Calculated properties

Fe3CoBe2 (space group Fmm2)
functional: r²SCAN
volume: 10.0 Å³ per atom

Kurrol's salt (NaPO3) (space group #14)
functional: r²SCAN
volume: 12.9 Å³ per atom
expt.: volume = 13.12 Å³/atom (diffraction)